| Formula | Symmetry | Case | Theory | Remark | Result | experimental value |
|---|---|---|---|---|---|---|
| PdCuY2O6 | P21/c, no. 14 | - | r²SCAN shifted to the HSE06 gap | - | refractive index at 589 nm normal to the ab plane 2.71; refractive index at 589 nm for light polarized along a 3.29; index of refraction for b-polarized light (589 nm) 3.55 | - |
| SrMg2Bi2 | P-3m1 | - | r²SCAN+rVV10 | - | cell volume per atom 32 Å3/atom | - |
| Mn2YbSb2 | P-3m1, no. 164 | - | r²SCAN+rVV10 | - | G 29.3 GPa; tensile modulus 73.8 GPa; Poisson ratio (ν) 0.26; theoretical density 6.97 g cm⁻³; bulk modulus −V(∂P/∂V) 51.0 GPa; universal anisotropy 0.51 | bulk modulus 42.17 GPa (single crystal, single-crystal XRD in a diamond anvil cell) |
| PuLaNI2Br | C2/m, no. 12 | - | r²SCAN+rVV10 | - | E_hull 13 meV/atom; cohesive energy per atom 4.67 eV atom⁻¹; theoretical density 6.62 g cm⁻³; ΔHf (incl. SOC) -1.799 eV atom⁻¹ | - |
| non-crystalline Hf0.66Si0.21Al0.13O1.66N0.18 | - | - | r2SCAN meta-GGA | a learned potential made the glass | zero-frequency dielectric constant 15.429 | - |
| CoWSi | Pnma, no. 62 | - | r2SCAN meta-GGA | - | average QTAIM atomic volume of W 14.4 Å3; average QTAIM atomic volume of Co 11.3 Å3; average QTAIM atomic volume of Si 11.3 Å3 | - |
| ZnCdGe2P4 | I-4, no. 82 | vanadium-on-zinc substitution | r²SCAN with HSE06 band edges | further charges may be stable | zero-phonon line energy E_ZPL for capture of an electron by the defect with charge +1 0.96 eV; Franck-Condon shift dFC for capture of an electron by a center of charge +1 0.19 eV; average vibrational quantum for electron capture by a centre of charge +1 26 meV; lower limit on the Huang–Rhys factor for electron capture by a center of charge +1 7.3; classical electron capture barrier for charge state +1 0.81 eV; free-to-bound emission peak (radiative electron capture, initial q = +1) 0.77 eV | - |
| P42/mmc PtS (100) covered by P21/m MoTe2 (001) | - | - | r²SCAN+rVV10 | this method failed a lab check: work of separation | work of separation W_sep 1.01 J/m² | - |